PbS2O7 in P-1 | HSE06 | calculated bandgap: 6.12 eV
wurtzite BeS | PBE0 | calculated bandgap: 5.35 eV [measured: BeS (F-43m): band gap 5.5 eV]
ScGaN2 in R-3m | PBEsol | calculated bandgap: 1.35 eV
hexagonal CdKSb in P6_3/mmc | HSE06 | calculated bandgap: 0.83 eV
A15 IrCr3, ISPIN = 1 | PBE | calculated bandgap: 0.00 eV [measured: IrCr3 (Pm-3n): band gap 0 eV (a metal, no gap)]
monoclinic Nb2MgPb3O9 in C2/m | HSE06 | calculated bandgap: 3.31 eV [measured: Nb2MgPb3O9 (alloy, Pm-3m): band gap 3.41 eV (spectroscopic ellipsometry)]
elpasolite InNaK2F6 | PBEsol | calculated bandgap: 5.45 eV
triclinic GaBr2O6Cl in P1 | GW (G0W0@r2SCAN) | calculated bandgap: 4.83 eV
2H-SiC in P63mc, +1.6% biaxial strain in the (11-20) plane, other dimensions held | GW (G0W0@PBEsol) | calculated bandgap: 3.05 eV [measured: unstrained SiC (2H, P63mc): band gap 3.2 eV]
B2 RuSi | PBEsol | calculated bandgap: 0.00 eV [measured: RuSi (P213): band gap 0.31 eV (activated resistivity)]
tetragonal ordered GaSb0.5P0.5 in P-4m2 | PBEsol (remark: doubtful: the gap is so narrow that the bands may be crossed or inverted) | calculated bandgap: 0.09 eV
perovskite NiLiH3 | r2SCAN | calculated bandgap: 0.00 eV
tetragonal TaCuAg2Se4 in P-42m | HSE06 | calculated bandgap: 2.42 eV
AlB7N8 in Cmm2, -1% uniaxial strain along [001] | PBE+D3(BJ) | calculated bandgap: 3.98 eV
w-BN in P63mc | GW (G0W0@PBE) | calculated bandgap: 6.72 eV [measured: BN (phase not stated): band gap 6.0 eV (indirect)]
LuAsO3 in R-3c | SCAN | calculated bandgap: 0.26 eV
SiGe in Pmma, -1% biaxial strain in the (001) plane | LAK | calculated bandgap: 0.82 eV [measured: Si0.5Ge0.5 (alloy, amorphous): optical gap 1.43 eV (film, hydrogenated a-Si,Ge:H, about 50 at.% Ge, magnetron sputtered, Tauc plot)]
half-Heusler InLiSi | WC (remark: doubtful: the gap is so narrow that the bands may be crossed or inverted) | calculated bandgap: 0.11 eV
cubic Pd6Sr2B in Fm-3m | r2SCAN | calculated bandgap: 0.00 eV
LiUF6 in R-3 | r2SCAN+U | calculated bandgap: 2.99 eV
cubic perovskite BaLiF3, uniaxially strained by +3% along [001] | HSE06@PBE | calculated bandgap: 8.65 eV [measured: unstrained BaLiF3 (Pm-3m): band gap 9.8 eV]
rhombohedral Ag3Cs3Sb2 in R-3m | HSE06 | calculated bandgap: 1.85 eV
InAlP2 in P-4m2, +2% uniaxial strain along [001], other dimensions held | HSE06 | calculated bandgap: 2.27 eV [measured: In0.5Al0.5P (zincblende random alloy, F-43m): smallest direct gap 2.6 eV (film, low-temperature optical absorption)]
tetragonal FeThAsN in P4/nmm | HSE06 | calculated bandgap: 1.02 eV
monoclinic Pb3CN2S2 in C2/m | HSE06 | calculated bandgap: 2.18 eV
InAl3(BO3)4 in R32 | DD-r2SCANH with spin-orbit coupling | calculated bandgap: 6.67 eV
orthorhombic BiTbTe3 in Fddd | HSE06 (remark: 4f levels left out) | calculated bandgap: 0.95 eV
monoclinic Be2Cs2O3 in P2_1/c | HSE06 | calculated bandgap: 4.76 eV
tetragonal Ce2AsON in I-4m2 | HSE06 | calculated bandgap: 0.72 eV
tetragonal ordered Na0.5Li0.5In in P4/mmm | r2SCAN+rVV10 | calculated bandgap: 0.00 eV
orthorhombic BePd3 in Pnma | r2SCAN | calculated bandgap: 0.00 eV
monoclinic InScLi2Br6 in P2_1 | HSE06 | calculated bandgap: 3.07 eV